Simulation summary

| formula | space group | system | method | remark | result | measured |
|---|---|---|---|---|---|---|
| trigonal Zr3NbGa2 intermetallic | P-3m1 | - | PBEsol with the coupling to phonons | - | Sommerfeld coefficient γ 20.63 mJ/(mol K²) | - |
| orthorhombic barium zinc fluoride BaZnF4 | Cmc21 | - | r2SCAN | - | formation energy -3.41 eV per atom | - |
| cubic La3Ga intermetallic | Pm-3m | - | PBEsol | - | formation energy -0.29 eV per atom | - |
| Li2ZnGeO4 | Pc | - | r2SCAN, static, by perturbation theory | - | powder's static d 0.59 pm/V; static d for like polarisations in the best direction 1.29 pm/V | - |
| hexagonal rubidium calcium vanadium oxide RbCaV3O9 | P-6c2 | - | PBE+U | - | formation energy -2.60 eV per atom | - |
| tetragonal potassium calcium arsenide KCaAs | P4/nmm | - | r2SCAN+rVV10 | - | calculated Kane energy of the transition across the least direct gap 0.00 eV; calculated height of the onset of absorption above the band gap 0.23 eV | - |
| CsZrF5 | P4/mmm | - | HSE06 | - | calculated band gap 8.23 eV | - |
| monoclinic Ba1 C2 N2 S2 | C2/c | - | r2SCAN | - | density 2.75 g/cm³; energy above competing phases 135 meV/atom; cohesive energy 5.27 eV/atom | - |
| cubic TiAu2Al intermetallic | Fm-3m | on the lattice of TiCu2Al | LDA | - | density of states within about 0.2 eV of the Fermi level 0.465 states/eV per atom; mean Fermi velocity 5.497 10⁵ m/s | - |
| cubic CaGa7 intermetallic | Fm-3m | wavelength: 633, thickness: 10 | PBEsol, from the optical spectrum | - | plasma energy of the free electrons 8.09 eV | - |
| tetragonal rubidium calcium hydride Rb2CaH4 | I4/mmm | - | the Bethe-Salpeter equation (on r2SCAN's bands) | - | binding energy of the lowest singlet exciton by the Bethe-Salpeter equation 1.117 eV; height of the first bright exciton above the lowest singlet 0.000 meV; separation of the lowest singlet from the first that isn't dark 0.000 meV; total oscillator strength of the first bright exciton 3.42 per nm³; best-polarised oscillator strength of the first bright exciton 5.1 per nm³; height of the lowest singlet exciton above the lowest triplet 404.6 meV | - |
| cubic Rb2Te | - | - | GW (G0W0@LDA) | - | calculated smallest direct gap 3.518 eV | - |
| 1T-TaS2 | P-3m1 | - | r2SCAN+rVV10 | - | spin polarisation of the current, negative for the minority spin 0.0 %; root-mean-square Fermi velocity 5.87 10⁵ m/s; lowest plasma frequency of any direction 1.83 eV; resistivity times mean free path 13.5 10⁻¹⁶ Ω m²; resistivity times mean free path, along the best axis 9.5 10⁻¹⁶ Ω m²; resistivity times mean free path, along the worst axis 82.0 10⁻¹⁶ Ω m² | - |
| monoclinic tungsten vanadium sulfide WVS4 | C2/m | sheet, 1 layer | PBE+D3(BJ) | - | density of states within about 0.2 eV of the Fermi level 0.508 states/eV per atom | - |
| rutile OsO2 | - | at 10 GPa | PBE | - | density of states within about 0.2 eV of the Fermi level 0.447 states/eV per atom | - |
| PtCu3 | Pm-3m | at 4.5 GPa | PET-OMAD-S (machine-learned potential) | - | longitudinal speed of sound in a polycrystal 4.603 km/s; transverse speed of sound in a polycrystal 2.219 km/s; elastic Debye temperature 324.1 K | - |
| orthorhombic niobium hydride NbH | Cmme | - | r2SCAN | - | volume 10.4 Å³ per atom | - |
| hexagonal gadolinium rhodium boride GdRh3B2 | P6/mmm | - | PBE | - | net magnetic moment 1.17 μB per atom | saturation moment per atom = 1.283 μB |
| cubic double perovskite Sr2CdWO6 | Fm-3m | at 2 GPa | LDA | - | hole mass (harmonic mean over directions) 0.601 m_e | - |
| cubic sodium lanthanum sulfide Na3LaS3 | Pm-3m | - | r2SCAN+rVV10 | - | energy above competing phases 70 meV/atom | - |
| defect chalcopyrite CdGa2S4 | I-4 | at 3 GPa | HSE03 | - | calculated smallest direct gap 3.296 eV | CdGa2S4 (thiogallate, I-4) at ambient pressure: smallest direct gap = 3.25 eV (300 K, forbidden transition, optical) |
| hexagonal tantalum molybdenum sulfide TaMoS4 | P-6m2 | - | SevenNet-0 (machine-learned potential) | doubtful: it includes the strain energy of another functional's geometry | formation energy -0.95 eV per atom | - |
| Sn2(BF4)ClF2 | C2/m | - | r2SCAN+rVV10 | - | volume 16.1 Å³ per atom | - |
| hexagonal diamond Si | P63/mmc | - | PBEsol | - | elastic constant C33 210.9 GPa; elastic constant C44 47.01 GPa; Poisson's ratio (Hill average) 0.237; Vickers hardness (empirical estimate) 9.064 GPa; longitudinal speed of sound in a polycrystal 8.641 km/s; transverse speed of sound in a polycrystal 5.076 km/s | Si (Fd-3m): microindentation hardness = 1150 kgf/mm², longitudinal speed of sound = 8.99 km/s (single crystal), transverse speed of sound = 5.39 km/s (single crystal); Si (cubic, Fd-3m): Poisson's ratio = 0.28 |
| KNaRhH5 | Cm | - | r2SCAN | - | highest vibration at Γ, without the longitudinal shift 1881 cm⁻¹; frequency of the strongest infrared line 1200 cm⁻¹; share of the strongest infrared line in the strength of all 52 %; strength of the strongest infrared line 7560 km/mol per formula unit; strength per volume of all the infrared lines 136.47 km/mol per Å³ | - |
| tetragonal As1 Cu1 S2 | I-42d | - | r2SCANh | - | volume 21.1 Å³ per atom | - |
| monoclinic Br2 Pd1 Pt1 S1 | Cm | temperature: 300, bands: hse06, carriers: electrons, doping: 19 | AMSET (r2SCAN's bands fitted to HSE06's, with spin-orbit coupling) | - | share of polar phonons in the pure crystal's scattering of electrons at 300 K 85 %; rate at which polar phonons scatter electrons in the pure crystal at 300 K 41.6 per ps; Seebeck coefficient with 10¹⁹ electrons per cm³ at 300 K by AMSET -306 μV/K | - |
| pyrite-type PdSb2 | - | - | r2SCAN | - | density 8.37 g/cm³; cohesive energy 3.41 eV/atom; states at Fermi level 0.295 per eV per atom | density = 8.625 g/cm³ (pyrite, 298 K) |
| RuRhGaGe2 | P-4c2 | - | r2SCAN | - | formation energy -0.42 eV per atom | - |
| rock-salt ZrC | Fm-3m | - | PET-OMat-S (machine-learned potential) | - | formation energy -0.92 eV per atom | formation enthalpy = -192 kJ/mol |
| trigonal As1 Ge1 Li1 Te3 | P3m1 | - | r2SCAN+rVV10 | - | net magnetic moment 0.00 μB per atom | - |
| orthorhombic tungsten oxide WO3 | Cmcm | - | r2SCAN+rVV10 | - | density 7.12 g/cm³; cohesive energy 6.47 eV/atom; states at Fermi level 0.101 per eV per atom | WO3 (P21/c): density = 7.16 g/cm³ (specific gravity), cohesive energy = 6.3217 eV per atom (enthalpy of atomisation at 298.15 K) |